DFT results

Formula & Symmetry & System & Theory & Result & experiment \\
\hline
Cs5GdSe4 & P-4m2, no. 115 & - & PBE & volume 51 Å³/atom & - \\
hexagonal barium zinc tungstate & P6$_3$mc & - & r2SCAN & density 7.35 g/cm³; energy above competing phases 39 meV/atom; cohesive energy 5.72 eV/atom & - \\
orthorhombic ScTaTcIr & Pmma & - & r2SCAN & formation energy -0.8 eV/atom & - \\
tetragonal ScTiNbO$_6$ & P4$_2$ & - & r²SCAN, of the electrons alone, at long wavelengths & refractive index 2.352; birefringence 0.163 & - \\
hexagonal Y$_3$CdAlS$_7$ & P6$_3$ & +1.5% biaxial strain in the (0001) plane & PBE0@PBE & calculated band gap 4.1 eV & - \\
trigonal BeZnS$_2$ & P3m1 & - & PBEsol & lowest optical phonon at the zone centre (negative if imaginary) 107.4 cm⁻¹; mean electronic relative permittivity 5.693; mean lattice thermal conductivity at 300 K 31.64 W/(m K); lattice thermal conductivity across the c axis at 300 K 34.38 W/(m K); lattice thermal conductivity along the c axis at 300 K 26.18 W/(m K); mean lattice thermal conductivity at 300 K with a single isotope of each element 34.11 W/(m K) & - \\
rock-salt hafnium(IV) carbide & Fm$\bar{3}$m & - & optB88-vdW & density of states within about 0.4 eV of the Fermi level 0.141 states/eV per atom & - \\
rhombohedral Os$_9$Ir & R3m & - & r2SCAN & shear modulus 273 GPa; Young's modulus 673 GPa & - \\
hexagonal TlAs$_4$O$_6$(N$_3$) & P6/mmm & - & r²SCAN+rVV10 & formation energy -0.8 eV/atom & - \\
triclinic CNOF$_5$ & P1 & - & rev-vdW-DF2 & density 1.93 g/cm³; energy above competing phases 12 meV/atom & - \\
rhombohedral Zr$_2$Fe$_3$Ni & R$\bar{3}$m & - & r2SCAN & density 7.80 g/cm³; energy above competing phases 50 meV/atom; cohesive energy 5.22 eV/atom; states at Fermi level 0.65 per eV per atom & - \\
Cr3B4 & Immm & - & r2SCAN & formation energy -0.4 eV/atom & formation enthalpy -281.2 kJ/mol, or -0.4163 eV/atom (orthorhombic, 298 K) \\
ZnTe & F-43m & -0.5% biaxial strain in the (110) plane & PBEsol+D3(BJ) & hole mass (harmonic mean over directions) 0.195 m_e; energy relative to the unstrained cell 0.449 meV/atom; mean in-plane stress, positive in tension -0.523 GPa & unstrained ZnTe (zincblende, F-43m): hole mass 0.6 m_e \\
CeCl2F2 & I4/mmm, no. 139 & - & r²SCAN+rVV10 & volume 27 Å³/atom & - \\
CrB-type nickel monoboride & - & -2.4% biaxial strain in the (100) plane & PBEsol & volume 8 Å³/atom & unstrained NiB (Cmcm): volume 8.02 Å³/atom (diffraction) \\
rhombohedral BaOsCl$_6$ & R$\bar{3}$m & - & r²SCAN+rVV10 & formation energy -1.5 eV/atom & - \\